PBEsol+DMFT run on PrNiB₂ [Amm2] finished: electronic heat capacity coefficient γ = 9.884 mJ/(mol K²)
PBEsol+DMFT run on Co₂B [C2/m] finished: electronic heat capacity coefficient γ = 27.702 mJ/(mol K²); vs measured: Co2B (I4/mcm): Sommerfeld coefficient = 13.401 mJ/(mol K²)
PBEsol+DMFT run on Hf4Zr4Mo3WIr4 [P-43m] finished: electronic heat capacity coefficient γ = 32.30 mJ/(mol K²)
r2SCAN run on EuRh₂GeSi [I4mm] finished: energy above hull = 0.0 meV/atom, cohesive energy = 5.31 eV/atom, states at Fermi level = 0.51 per eV per atom, unenhanced Sommerfeld coefficient = 6.05 mJ/(mol K²), density = 8.60 g/cm³
PBEsol+DMFT run on orthorhombic PdSi, ε_[010] = +0.75%, uniaxial finished: electronic heat capacity coefficient γ = 1.088 mJ/(mol K²)
PBEsol+DMFT run on MgTiAuZn [F4̄3m], lattice fixed to that of MgZrAuZn finished: electronic heat capacity coefficient γ = 7.612 mJ/(mol K²)
r2SCAN run on Nb₃Au [P4/mmm] finished: energy above hull = 45 meV/atom, cohesive energy = 5.77 eV/atom, states at Fermi level = 0.83 per eV per atom, unenhanced Sommerfeld coefficient = 7.84 mJ/(mol K²), density = 11.08 g/cm³, formation energy with spin-orbit coupling = -0.112 eV/atom; vs measured: Nb3Au (A15, Pm-3n): Sommerfeld coefficient = 22.84 mJ/(mol K²)
r2SCAN+U run on Ca₃CeTi₄O₁₂ [Pm] finished: energy above hull = 0.0 meV/atom, states at Fermi level = 0.15 per eV per atom, unenhanced Sommerfeld coefficient = 7.2 mJ/(mol K²), density = 4.67 g/cm³
r2SCAN+U run on Na₃Pu₂F₈ [Cmmm] finished: energy above hull = 72 meV/atom, states at Fermi level = 0.41 per eV per atom, unenhanced Sommerfeld coefficient = 12.7 mJ/(mol K²), density = 6.47 g/cm³, states at Fermi level with spin-orbit coupling = 0.38 per eV per atom
r2SCAN run on Ca2Ag2Au15 [R-3m] finished: energy above hull = 27 meV/atom, cohesive energy = 3.50 eV/atom, states at Fermi level = 0.24 per eV per atom, unenhanced Sommerfeld coefficient = 10.8 mJ/(mol K²), density = 14.51 g/cm³, formation energy with spin-orbit coupling = -0.284 eV/atom
r2SCAN run on SrO [P6₃/mmc] finished: entropy at 298.15 K = 53.38 J/(mol K); vs measured: SrO (Fm-3m): standard entropy = 54.4 J/(mol K) (298.15 K, evaluated compilation)
r2SCAN+rVV10 run on Ac₄SbBr₅ [C2/m] finished: energy above hull = 127 meV/atom, cohesive energy = 4.33 eV/atom, states at Fermi level = 0.29 per eV per atom, unenhanced Sommerfeld coefficient = 6.9 mJ/(mol K²), density = 6.32 g/cm³, formation energy with spin-orbit coupling = -1.759 eV/atom
r2SCAN run on Pd4PtIn [Cmmm] finished: energy above hull = 23 meV/atom, cohesive energy = 4.41 eV/atom, states at Fermi level = 0.90 per eV per atom, unenhanced Sommerfeld coefficient = 12.78 mJ/(mol K²), density = 13 g/cm³, formation energy with spin-orbit coupling = -0.320 eV/atom
r2SCAN run on Sr₂CaPd₂ [Immm] finished: energy above hull = 42 meV/atom, cohesive energy = 3.30 eV/atom, states at Fermi level = 0.44 per eV per atom, unenhanced Sommerfeld coefficient = 5.15 mJ/(mol K²), density = 4.84 g/cm³
PET-MAD, harmonic, at constant volume, on a structure that the potential relaxed and DFT didn't run on Ba₃WInP₄ [C2/c] finished: harmonic heat capacity at 298 K by a learned potential = 209.7 J/(mol K)
r2SCAN run on CaPt4Si2 [P42/mnm] finished: energy above hull = 50 meV/atom, cohesive energy = 5.80 eV/atom, states at Fermi level = 0.43 per eV per atom, unenhanced Sommerfeld coefficient = 7.07 mJ/(mol K²), density = 12.69 g/cm³, formation energy with spin-orbit coupling = -0.896 eV/atom
r2SCAN run on Ho2CuGe4O12 [P-1] finished: isochoric heat capacity (50 K) = 63 J/(mol K), isochoric heat capacity (100 K) = 158 J/(mol K), isochoric heat capacity (200 K) = 279 J/(mol K), isochoric heat capacity (298 K) = 348 J/(mol K), isochoric heat capacity (600 K) = 431 J/(mol K), isochoric heat capacity (1000 K) = 458 J/(mol K)
r2SCAN run on CuAl2-type AgIn₂ finished: isochoric heat capacity (50 K) = 48.9 J/(mol K), isochoric heat capacity (100 K) = 66.0 J/(mol K), isochoric heat capacity (200 K) = 72.3 J/(mol K), isochoric heat capacity (298 K) = 73.8 J/(mol K), isochoric heat capacity (600 K) = 74.7 J/(mol K), isochoric heat capacity (1000 K) = 74.7 J/(mol K)
r2SCAN run on HfZrAl [P6₃/mmc] finished: energy above hull = 46 meV/atom, cohesive energy = 5.56 eV/atom, states at Fermi level = 0.86 per eV per atom, unenhanced Sommerfeld coefficient = 6.06 mJ/(mol K²), density = 8.15 g/cm³, formation energy with spin-orbit coupling = -0.344 eV/atom
r2SCAN run on Ba2H3I [P-3m1] finished: vibrational entropy (50 K) = 34.2 J/(mol K), vibrational entropy (100 K) = 76.2 J/(mol K), vibrational entropy (200 K) = 129.6 J/(mol K), vibrational entropy (298 K) = 167.4 J/(mol K), vibrational entropy (600 K) = 251.4 J/(mol K), vibrational entropy (1000 K) = 322.2 J/(mol K)
PBEsol+DMFT run on Ni₃GeTe₂ [P6₃/mmc] finished: electronic heat capacity coefficient γ = 10.002 mJ/(mol K²)
r2SCAN run on VMo [Cmmm] finished: energy above hull = 27 meV/atom, cohesive energy = 5.25 eV/atom, states at Fermi level = 0.82 per eV per atom, unenhanced Sommerfeld coefficient = 3.88 mJ/(mol K²), density = 8.47 g/cm³
r2SCAN run on Fe₂Ni₅Rh₄ [C2/m] finished: energy above hull = 57 meV/atom, cohesive energy = 4.98 eV/atom, states at Fermi level = 0.83 per eV per atom, unenhanced Sommerfeld coefficient = 21.6 mJ/(mol K²), density = 10.1 g/cm³
r2SCAN+rVV10 run on Cr₃TiTe₈ [R3̄m] finished: energy above hull = 32 meV/atom, cohesive energy = 3.48 eV/atom, states at Fermi level = 0.37 per eV per atom, unenhanced Sommerfeld coefficient = 10.4 mJ/(mol K²), density = 6.28 g/cm³, formation energy with spin-orbit coupling = -0.465 eV/atom
r2SCAN run on ScInO3 [P63/mmc] finished: vibrational entropy (50 K) = 5.0 J/(mol K), vibrational entropy (100 K) = 22.0 J/(mol K), vibrational entropy (200 K) = 61.5 J/(mol K), vibrational entropy (298 K) = 96.5 J/(mol K), vibrational entropy (600 K) = 172.5 J/(mol K), vibrational entropy (1000 K) = 233.5 J/(mol K)
r2SCAN run on ScZr₂Ir₂ [Cmcm] finished: energy above hull = 105 meV/atom, cohesive energy = 6.73 eV/atom, states at Fermi level = 0.46 per eV per atom, unenhanced Sommerfeld coefficient = 5.40 mJ/(mol K²), density = 11.09 g/cm³, formation energy with spin-orbit coupling = -0.793 eV/atom
r2SCAN run on LiNb₈O₁₀ [I4₁/amd] finished: energy above hull = 99 meV/atom, cohesive energy = 6.58 eV/atom, states at Fermi level = 0.40 per eV per atom, unenhanced Sommerfeld coefficient = 18.1 mJ/(mol K²), density = 6.43 g/cm³
r2SCAN run on RuIrP [F4̄3m] finished: energy above hull = 50 meV/atom, cohesive energy = 6.04 eV/atom, states at Fermi level = 0.81 per eV per atom, unenhanced Sommerfeld coefficient = 5.73 mJ/(mol K²), density = 12.75 g/cm³, formation energy with spin-orbit coupling = -0.424 eV/atom
PBEsol+DMFT run on Nb₄N₅ [I4/m] finished: electronic heat capacity coefficient γ = 4.410 mJ/(mol K²)
r2SCAN run on NiNb4S8 [P63/mmc] finished: energy above hull = 0.0 meV/atom, cohesive energy = 5.36 eV/atom, states at Fermi level = 0.31 per eV per atom, unenhanced Sommerfeld coefficient = 9.6 mJ/(mol K²), density = 4.91 g/cm³
r2SCAN run on Pd₄CuSb₂ [P4/mmm] finished: energy above hull = 59 meV/atom, cohesive energy = 3.95 eV/atom, states at Fermi level = 0.45 per eV per atom, unenhanced Sommerfeld coefficient = 7.49 mJ/(mol K²), density = 10.01 g/cm³, formation energy with spin-orbit coupling = -0.315 eV/atom
PBEsol+DMFT run on HfTaNbMo₃ [Cmm2], lattice fixed to that of TiTaNbMo₃ finished: electronic heat capacity coefficient γ = 13.920 mJ/(mol K²)